Simulation summary

- CaZr3N4 (space group P63/mmc): r²SCAN V/N 12.6 Å3/atom
- KNa₂ScBr₆ (space group R3): r2SCAN+rVV10 V/N 30.7 Å3/atom
- Zr$_2$HfN$_4$ (space group Pnma): r²SCAN V/N 12.4 Å3/atom
- Cs$_4$OF$_2$ (space group Pbam): r2SCAN+rVV10 V/N 28.4 Å3/atom
- Bi$_3$CuZr$_5$ (space group P6$_3$/mcm): r2SCAN+rVV10 V/N 21.6 Å3/atom; vs experiment: volume = 22.81 Å³/atom (293 K, diffraction)
- In$_3$Rh$_2$Sb (space group Fmm2): r²SCAN V/N 19.9 Å3/atom
- Ga$_2$TlAg$_3$Se$_6$ (space group C2/m): PBEsol V/N 20.7 Å3/atom
- Mo$_2$V$_7$ (space group C2/m), pressurized to 6 GPa: PET-OMat-S (machine-learned potential) V/N 13.5 Å3/atom
- Pt$_2$La$_3$Ge$_4$ (space group C2/m): r²SCAN V/N 22.7 Å3/atom
- ZrSeTe (space group P3m1): vdW-DF3-opt1 V/N 27.2 Å3/atom
- AgTl$_2$Sb (space group Amm2): SevenNet-l3i5 (machine-learned potential) V/N 29.9 Å3/atom
- GaPt$_3$Y$_2$Si$_4$ (space group P$\bar{4}$m2): r²SCAN V/N 17.2 Å3/atom